Simulation summary

We ran r2SCAN on CrB-type niobium monoboride and found that its lattice constant a is 3.296 Å, its lattice constant b is 8.743 Å, its lattice constant c is 3.166 Å, its density is 7.549 g/cm³, its mean distance to the nearest neighbour is 2.146 Å and its shortest distance from B to its first shell of neighbours is 1.883 Å. In experiments on it, a = 3.298, b = 8.724, c = 3.166 Å (diffraction, on the paper's own axes) and the density is 7.5 g/cm³ (theoretical (X-ray) density).
We ran LAK on bcc lithium and found that its lattice constant a is 3.471 Å. In experiments on it, a = 3.51 Å (bcc, higher-temperature allotrope).
When TiIr in Cmmm is calculated with r2SCAN, the lattice constant a is 5.936 Å, the lattice constant b is 6.844 Å, the lattice constant c is 2.923 Å, the density is 13.43 g/cm³, the mean distance to the nearest neighbour is 2.656 Å and the shortest distance from Ir to its first shell of neighbours is 2.656 Å.
We ran r²SCAN+rVV10 on NbSn2S5Se in P3m1 and found that its lattice constant a is 3.592 Å, its lattice constant c is 17.93 Å, its density is 4.720 g/cm³ and its mean distance to the nearest neighbour is 2.552 Å.